B1 ZrN: theory against experiment

### Electron-phonon coupling
| source | value | notes |
|---|---|---|
| linear response in PBEsol | 0.68 | calculated |
| r2SCAN | 0.84 | calculated |
| linear response in r2SCAN | 0.84 | calculated |
| PBEsol | 0.691 | calculated |
| experiment | 0.67 | - |
| experiment | 0.627 | by McMillan's formula from the critical temperature |
| experiment | 0.6266 | by McMillan's formula |

### Lattice constant a
| source | value | notes |
|---|---|---|
| r2SCAN | 4.588 Å | calculated |
| revPBE+D3 | 4.543 Å | calculated |
| PBEsol | 4.552 Å | calculated |
| revPBE | 4.612 Å | calculated |
| PBE+D3 | 4.559 Å | calculated |
| BEEF-vdW | 4.603 Å | calculated |
| LDA | 4.531 Å | calculated |
| HSE06 | 4.561 Å | calculated |
| PBE0 | 4.562 Å | calculated |
| MS2 | 4.573 Å | calculated |
| PBE | 4.594 Å | calculated |
| B3LYP | 4.609 Å | calculated |
| r2SCAN0 | 4.563 Å | calculated |
| revTPSS | 4.581 Å | calculated |
| experiment | 4.56 Å | cubic, 298 K |

### C44
| source | value | notes |
|---|---|---|
| MS2 | 123 GPa | calculated |
| PBE0 | 130 GPa | calculated |
| vdW-DF-cx | 119 GPa | calculated |
| MACE-MPA-0 (machine-learned potential) | 102.5 GPa | calculated |
| vdW-DF3-opt2 | 117.7 GPa | calculated |
| LDA | 125.6 GPa | calculated |
| AM05 | 124.4 GPa | calculated |
| LAK | 121 GPa | calculated |
| HSE06 | 131.5 GPa | calculated |
| revTPSS | 115.6 GPa | calculated |
| r2SCAN0 | 135 GPa | calculated |
| rSCAN | 126.7 GPa | calculated |
| PBE | 119 GPa | calculated |
| PBE+SOC | 116.5 GPa | calculated |
| experiment | 138 GPa | rock salt |

### Band gap
| source | value | notes |
|---|---|---|
| PBE | 0.00 eV | calculated |
| WC | 0.00 eV | calculated |
| revTPSS | 0.00 eV | calculated |
| LDA | 0.00 eV | calculated |
| PBEsol+SOC | 0.00 eV | calculated |
| PBE+rVV10L | 0.00 eV | calculated |
| HSE06 | 0.00 eV | calculated |
| r2SCAN+SOC | 0.00 eV | calculated |
| RPBE | 0.00 eV | calculated |
| r2SCAN | 0.00 eV | calculated |
| MS-B86bl | 0.00 eV | calculated |
| vdW-DF3-opt1 | 0.00 eV | calculated |
| rSCAN | 0.00 eV | calculated |
| optB86b-vdW | 0.00 eV | calculated |
| experiment | 0 eV | a metal, no gap |

### Young's modulus
| source | value | notes |
|---|---|---|
| HSE06 | 410.5 GPa | calculated |
| WC | 402.9 GPa | calculated |
| optB88-vdW | 369 GPa | calculated |
| r2SCAN+D3 | 403 GPa | calculated |
| r2SCAN+D4 | 399 GPa | calculated |
| LAK | 373 GPa | calculated |
| SevenNet-0 (machine-learned potential) | 271.4 GPa | calculated |
| r2SCAN | 394.4 GPa | calculated |
| PET-MAD-S 1.6 (machine-learned potential) | 327.6 GPa | calculated |
| PBE | 374.5 GPa | calculated |
| PBE0 | 412 GPa | calculated |
| LDA | 420.5 GPa | calculated |
| PBE+SOC | 364 GPa | calculated |
| PBEsol | 404 GPa | calculated |
| experiment | 510 GPa | fcc |
| experiment | 392 GPa | polycrystal, sound velocity |
| experiment | 340 GPa | sound velocity |
| experiment | 500 GPa | cubic |

### Density
| source | value | notes |
|---|---|---|
| HSE06 | 7.36 g/cm³ | calculated |
| LDA | 7.516 g/cm³ | calculated |
| PBEsol | 7.41 g/cm³ | calculated |
| r2SCANh | 7.29 g/cm³ | calculated |
| PBE | 7.207 g/cm³ | calculated |
| r2SCAN+rVV10 | 7.29 g/cm³ | calculated |
| r2SCAN | 7.25 g/cm³ | calculated |
| vdW-DF-cx | 7.36 g/cm³ | calculated |
| experiment | 7.3 g/cm³ | cubic, 293 K |
| experiment | 7.32 g/cm³ | cubic, 293 K |
| experiment | 7.349 g/cm³ | NaCl type, X-ray density |
| experiment | 7290 kg/m³, or 7.29 g/cm³ | theoretical, fully dense |

### Lattice thermal conductivity at 300 K
| source | value | notes |
|---|---|---|
| r2SCAN | 100 W/(m K) | calculated |
| experiment | 13.8 W/(m K) | thermal conductivity |
| experiment | 20.9 W/(m K) | thermal conductivity, rock salt |
| experiment | 16.75 W/(m K) | thermal conductivity, fcc |

### Heat capacity at 300 K
| source | value | notes |
|---|---|---|
| PBEsol, quasi-harmonic to first order, at constant pressure, with the electrons' part, if any | 40.4 J/(K mol ZrN) | calculated |
| PBEsol | 39.92 J/(K mol ZrN) | calculated |
| LDA | 39.66 J/(K mol ZrN) | calculated |
| r2SCAN, quasi-harmonic to first order, at constant pressure, with the electrons' part, if any | 40.8 J/(K mol ZrN) | calculated |
| r2SCAN | 40.8 J/(K mol ZrN) | calculated |
| PET-OMAD-S (machine-learned potential) | 39.56 J/(K mol ZrN) | calculated |
| a learned potential, quasi-harmonic to first order, at constant pressure, without any electrons' part, on a structure that the potential relaxed and DFT didn't | 39.4 J/(K mol ZrN) | calculated |
| experiment | 40.4 J/(mol K) | heat capacity, 298 K |
| experiment | 40.44 J/(mol K) | heat capacity, 298.15 K |

### C12
| source | value | notes |
|---|---|---|
| PBE0 | 121 GPa | calculated |
| PET-MAD-S 1.6 (machine-learned potential) | 75.13 GPa | calculated |
| r2SCAN+D4 | 118 GPa | calculated |
| r2SCAN+D3(BJ)-ATM | 118.7 GPa | calculated |
| B3LYP | 122 GPa | calculated |
| vdW-DF2 | 107 GPa | calculated |
| SevenNet-0 (machine-learned potential) | 160.5 GPa | calculated |
| PBEsol | 110.4 GPa | calculated |
| PBE | 109.2 GPa | calculated |
| optB86b-vdW | 110 GPa | calculated |
| LDA | 114.5 GPa | calculated |
| revPBE+D3 | 102 GPa | calculated |
| r2SCAN | 116.2 GPa | calculated |
| HSE06 | 123.2 GPa | calculated |
| experiment | 88 GPa | rock salt |

### Poisson's ratio
| source | value | notes |
|---|---|---|
| MACE-MPA-0 (machine-learned potential) | 0.283 | calculated |
| optB86b-vdW | 0.254 | calculated |
| r2SCAN | 0.251 | calculated |
| revPBE | 0.246 | calculated |
| vdW-DF3-opt2 | 0.253 | calculated |
| RPBE+SOC | 0.25 | calculated |
| HSE06 | 0.251 | calculated |
| vdW-DF2 | 0.257 | calculated |
| OFR2 | 0.243 | calculated |
| PBE0 | 0.251 | calculated |
| PBE | 0.251 | calculated |
| PET-OMAD-S (machine-learned potential) | 0.265 | calculated |
| PBE+SOC | 0.248 | calculated |
| rSCAN | 0.248 | calculated |
| experiment | 0.22 | sound velocity |
| experiment | 0.25 | - |